First-principles data

In experiments on GaN (P63mc), the volume is 11.52 Å³/atom (diffraction). zinc-blende GaN (space group F-43m) (no spin) was studied in r²SCAN, where its atomic volume equals 11.4 Å3/atom.